{"formula": "NiF3", "sg": "R-3", "xc": "r²SCAN+U", "calculated band gap [eV]": 1.40}
{"formula": "Cu2HgSbS4", "sg": "Fmm2, #42", "xc": "TM", "calculated band gap [eV]": 0.00}
{"formula": "AlMn2ReC", "sg": "P4/mmm, #123", "xc": "r2SCAN", "calculated band gap [eV]": 0.00}
{"formula": "YSiF", "sg": "P4/nmm, #129", "xc": "r2SCAN", "calculated band gap [eV]": 0.00}
{"formula": "rock-salt nickel monoxide", "xc": "HSE06", "calculated band gap [eV]": 4.59, "lab value": "band gap = 3.8 eV (rocksalt, reflectance)"}
{"formula": "SnHfO3", "sg": "R-3, #148", "xc": "evGW0", "calculated band gap [eV]": 4.30}
{"formula": "O3-ScNaO2", "xc": "DD-r²SCANH", "calculated band gap [eV]": 7.26}
{"formula": "FeCoNa2F8", "sg": "Cmmm, #65", "xc": "HSE06", "calculated band gap [eV]": 3.62}
{"formula": "La2TaNbO8", "sg": "C2", "case": "-0.8% biaxial strain in the (100) plane", "xc": "PBE0", "calculated band gap [eV]": 6.15}
{"formula": "ScY2Te4", "sg": "C2/m, #12", "xc": "r2SCAN", "calculated band gap [eV]": 0.00}
{"formula": "Sr3In2P4O16", "sg": "P21/c, #14", "xc": "HSE06", "calculated band gap [eV]": 5.90}
{"formula": "Co2CsSbBr8", "sg": "R-3, #148", "xc": "HSE06", "calculated band gap [eV]": 3.27}
{"formula": "TlB3O6", "sg": "C2", "xc": "HSE06", "calculated band gap [eV]": 3.26}
{"formula": "MgCaSe2", "sg": "R-3m, #166", "xc": "r²SCAN+rVV10", "calculated band gap [eV]": 2.83}
{"formula": "SnGe5", "sg": "P3m1, #156", "case": "pressure: 1.5 GPa", "xc": "HSE06", "calculated band gap [eV]": 0.00}
{"formula": "Cr3W4", "sg": "R-3m, #166", "xc": "HSE06", "calculated band gap [eV]": 0.00}
{"formula": "La2CuHfS5", "sg": "Cmc21", "xc": "HSE06", "calculated band gap [eV]": 0.00}
{"formula": "cubic iron trifluoride", "sg": "Pm-3m, #221", "case": "AFM ↑↑↓↓", "xc": "LDA", "calculated band gap [eV]": 0.00}
{"formula": "Ge3Sn", "sg": "R-3m, #166", "xc": "mTASK", "calculated band gap [eV]": 0.00}
{"formula": "Ga2CrTeO8", "sg": "Cmmm", "case": "+2.4% biaxial strain in the (001) plane, other dimensions held", "xc": "HSE06", "calculated band gap [eV]": 1.96}
{"formula": "elemental silicon", "xc": "HSE06", "calculated band gap [eV]": 1.14, "lab value": "band gap = 1.11 eV (300 K)"}
{"formula": "Mo2CGe", "sg": "R3m, #160", "xc": "HSE12", "calculated band gap [eV]": 0.00}
{"formula": "Ti6C3O2", "sg": "C2/m", "case": "(110) surface, 8.7 Å film", "xc": "PBEsol", "calculated band gap [eV]": 0.00}
{"formula": "MnPt5", "sg": "Cmmm", "case": "+2% biaxial strain in the (010) plane, other dimensions held", "xc": "PBEsol+DMFT", "calculated band gap [eV]": 0.00}
{"formula": "InGa3Al2N6", "sg": "C222", "case": "-3% biaxial strain in the (001) plane", "xc": "LDA", "calculated band gap [eV]": 1.96}
{"formula": "Li7NbO6", "sg": "R3", "xc": "GW (G0W0@r²SCAN)", "calculated band gap [eV]": 6.37}
{"formula": "CoTi", "sg": "Pnma, #62", "xc": "HISS", "remark": "doubtful: it relaxed to a cell whose proportions differ from the given one's by over 8%", "calculated band gap [eV]": 0.00, "lab value": "CoTi (Pm-3m): band gap = 0 eV (a metal, no gap)"}
{"formula": "C13H11BrO2", "sg": "P21, #4", "xc": "HSE06", "calculated band gap [eV]": 2.85}
{"formula": "Ti2SSe3", "sg": "Pm, #6", "case": "+3% strain applied along the [100] axis", "xc": "rVV10", "calculated band gap [eV]": 0.00}
{"formula": "Sn2AgCuSc2S6", "sg": "Cm, #8", "xc": "HSE06", "calculated band gap [eV]": 1.46}
{"formula": "C4N6", "sg": "Cmce", "xc": "r²SCAN+rVV10", "calculated band gap [eV]": 1.61}
{"formula": "LaCsTe2", "sg": "R-3m, #166", "case": "(11-20) facet, film thickness 9.4 Å", "xc": "PBEsol", "calculated band gap [eV]": 1.71}